{"formula": "LaBN2", "sg": "R-3c", "measured": "LaBN2 (P-1): volume = 12.64 Å³/atom (diffraction)", "xc": "r2SCAN meta-GGA", "volume per atom [A^3/atom]": 13.0}
{"formula": "K2NiBr2Cl4", "sg": "I4/mmm", "xc": "r2SCAN+U+rVV10", "volume per atom [A^3/atom]": 25.0}